Calculated properties

At the r2SCAN level, Sr2Au4ZnGe3 (P-4m2) shows a 5d orbital population per Au atom (occupied states) of 9.7, a barycentre of the filled part of the Au 5d band referenced to the Fermi energy of -5.11 eV, a 3d orbital population per Zn atom (occupied states) of 10, a barycentre of the filled part of the Zn 3d band referenced to the Fermi energy of -7.68 eV, a 4s orbital population per Ge atom (occupied states) of 1.7 and a barycentre of the filled part of the Ge 4s band referenced to the Fermi energy of -8.66 eV.
According to OFR2, trigonal LaPt₂Sb₂Sr (P3̄m1, trigonal) has a calculated energy gap of 0.00 eV.
At the r2SCAN level, orthorhombic Al₂CuGaHf₃Rh₂ (Amm2, orthorhombic) shows an unscreened plasma frequency of 3.49 eV, a √⟨v_F²⟩ of 5.73 ×10⁵ m/s, a resistivity–mean free path product (ρλ) of 25.0 ×10⁻¹⁶ Ω m², a minimum plasma energy ħω_p of 1.60 eV, a ħω_p (max) of 5.52 eV and a ρλ product along the best axis of 10.6 ×10⁻¹⁶ Ω m².
At the HSE06 level, the (11-20) surface of TlMnSbI6 (P312) (11.3 Å film) shows a calculated energy gap of 2.77 eV.
At the HSE06 level, rhombohedral HfPu₃S₈Tl₃ (R3̄m, rhombohedral) shows a calculated lowest direct bandgap of 2.05 eV.
According to r2SCAN, rhombohedral magnesium zirconate (MgZrO₃) (R3c, rhombohedral) has an elastic constant C11 of 300 GPa, an elastic constant C12 of 126 GPa, an elastic constant C13 of 93.4 GPa, an elastic constant C33 of 244 GPa, an elastic constant C44 of 91.9 GPa and an elastic constant C14 of 6.1 GPa.
At the r2SCAN level, the monoclinic FeSbTe(100) surface (P2₁/c, monoclinic) shows a specific surface energy of 0.46 J/m2.
According to r2SCAN, hexagonal FeRh₃ (P6₃/mmc, hexagonal) has a V/N of 13.5 Å³ per atom.
At the phonons alone in r²SCAN, at 300 K level, rhombohedral B₂NZr₂ (R3̄m, rhombohedral) shows a r2SCAN electron mean free path at 300 K of 10.1 nm.
At the r²SCAN+rVV10 level, Rb4Ta2S11 (Pca21) shows an electron effective mass of 2.30 mₑ.
According to HSE06, a N–O defect pair (N_S–O_S) in tungstenite (tungsten disulfide) (P6₃/mmc, hexagonal) (remark: shallow levels aren't counted) has a lowest stable charge state q_min of -1 e.
At the r²SCAN+rVV10 level, rhombohedral AuBr₂Li (R3̄m, rhombohedral) shows a ΔE(VB1–VB2) of 0.00 eV.
According to HSE06, C9H10O4 (P-1) has a calculated energy gap of 4.15 eV.
According to HSE06+SOC, positive charge carriers (holes) in rhombohedral B₂CaO₆Ti (R3̄, rhombohedral) has a largest ratio of power factor to scattering time at 300 K of 23 ×10¹⁰ W/(m K² s), a largest ratio of power factor to scattering time at 600 K of 35 ×10¹⁰ W/(m K² s) and a largest ratio of power factor to scattering time at 900 K of 35 ×10¹⁰ W/(m K² s).
According to HSE06, a N–Nb defect pair (N_O–Nb_Hf) in monoclinic hafnium oxide (remark: the host may rearrange around N_O–Nb_Hf(+4)) has a total magnetization for charge state q = +4 of 0 Bohr magnetons.
According to PBEsol, rhombohedral CdS₄TeZn₄ (R3m, rhombohedral) has a softest optical mode frequency at q = 0 (negative if unstable) of 33.23 cm⁻¹.
At the r2SCAN level, BaSrMgSi2O7 (P21) shows an elastic constant C11 of 139 GPa, an elastic constant C12 of 59.1 GPa, an elastic constant C13 of 62.0 GPa, an elastic constant C22 of 152 GPa, an elastic constant C23 of 69.7 GPa and an elastic constant C33 of 158 GPa.
According to r²SCAN+SOC, electrons in Ba2PbUO6 (Fm-3m) (remark: The undoped crystal's own electrons and holes change the coefficient by 10 μV/K or more up to 10¹⁹ per cm³ at 600 K and up to 10²⁰ at 900 K, and the second set's often at heavier doping and lower temperature too. Those values, of which some even have their sign reversed, hang on the gap, and on giving electrons and holes the same relaxation time. r2SCAN usually makes a gap too narrow. HSE06 gives these bands a gap of 2.46 eV; The electrons are so heavy that they may hop rather than move in bands, which the calculation assumes) has a largest ratio of power factor to scattering time at 300 K of 0.18 ×10¹⁰ W/(m K² s), a largest ratio of power factor to scattering time at 600 K of 0.090 ×10¹⁰ W/(m K² s) and a largest ratio of power factor to scattering time at 900 K of 0.073 ×10¹⁰ W/(m K² s).
At the r²SCAN+rVV10 level, triclinic C₁₅H₉F₅N₂O (P1̄, triclinic) shows a ΔE_hull of 407 meV/atom, an E_coh of 5.10 eV/atom and a calculated density of 1.76 g/cm3.
At the TPSS level, cubic CaSiO3 perovskite (Pm-3m) (-0.75% biaxial strain in the (001) plane) shows a directionally averaged hole effective mass (harmonic mean) of 0.895 mₑ.
According to r²SCAN+rVV10, rhombohedral AlCr₃Mn₂S₈ (R3̄m, rhombohedral) has a V/N of 18.2 Å³ per atom.
According to r²SCAN shifted to the HSE06 gap, tetragonal Cs₂CuF₄ (I4/mmm, tetragonal) has a photon energy at which the direct absorption coefficient reaches 1 μm⁻¹ of 7.25 eV, a calculated absorption onset energy minus bandgap of 2.12 eV, a photon energy at which the direct absorption coefficient reaches 10 μm⁻¹ of 7.41 eV, an optical absorption coefficient for vertical transitions at a wavelength of 589 nm of 0.00 per μm and an ideal PCE at 0.5 μm absorber thickness (direct transitions only) of 0.0 %.
According to r2SCAN, CaY2ScCo (P4/mmm) has a DOS at the Fermi level of 0.99 per eV per atom.
According to r²SCAN+rVV10, rhombohedral MnPdTe₂ (R3m, rhombohedral) has a shear modulus G of 13.0 GPa, a Young's modulus E of 34.5 GPa, a Poisson ratio (ν) of 0.33, a calculated density of 6.75 g/cm3, a bulk modulus of 33.1 GPa and a universal anisotropy of 0.53.
At the r²SCAN+rVV10 level, P63/mmc RhTe(10-10) on Ima2 Sr2In2O5(100) shows a minimum distance across the interface d_min of 1.97 Å.
According to r2SCAN, orthorhombic barium titanate (BaTiO₃) (Amm2, orthorhombic) (remark: doubtful) has a directionally averaged hole effective mass (harmonic mean) of 1.255 mₑ.
When Ga2LaNi (Cmcm) is measured, the Debye temperature is 294 K (polycrystal, calorimetric, C/T = γ + βT² fit just above Tc). At the r2SCAN level, orthorhombic Ga₂LaNi (Cmmm, orthorhombic) (remark: metallic, and in good metals electrons carry most of the heat) shows a bulk-to-shear modulus ratio of 1.86, a longitudinal sound velocity vL of 4.69 km s⁻¹, a transverse sound velocity of 2.62 km s⁻¹, a vm of 2.92 km s⁻¹, a characteristic Debye temperature Θ of 322 K and a minimum lattice thermal conductivity of 0.76 W/(m·K).
At the r2SCAN level, CaPdPtIn (F-43m) shows a N_3d(EF) of Ca in states/(eV·Ca atom) of 0.25, a N_4d(EF) of Pd in states/(eV·Pd atom) of 0.23, a N_5d(EF) of Pt in states/(eV·Pt atom) of 0.31, a N_5s(EF) of In in states/(eV·In atom) of 0.089 and a N_5p(EF) of In in states/(eV·In atom) of 0.59.
According to r²SCAN+rVV10, Cd2(BF4)As (I-42d) has a calculated density of 3.95 g/cm3, an energy above the convex hull of competing phases of 33 meV/atom and an E_coh of 4.00 eV/atom.
In experiments on Co2MnSi (Fm-3m), the saturation moment per atom is 1.275 μB (L2_1 full Heusler). According to r2SCAN, Heusler Co₂MnSi has a magnetization M of 1.25 μB/atom.
According to r2SCAN, monoclinic LaN₃Ni (C2/m, monoclinic) has a minimum N–N interatomic distance of 1.15 Å, a NN Ni–N separation of 1.67 Å and a NN La–N separation of 2.41 Å.
At the mBEEF level, trigonal Au₃RbTe₂ (P3̄m1, trigonal) (remark: doubtful: it relaxed to a cell whose proportions differ from the given one's by over 8%) shows an electron effective mass of 0.52 mₑ.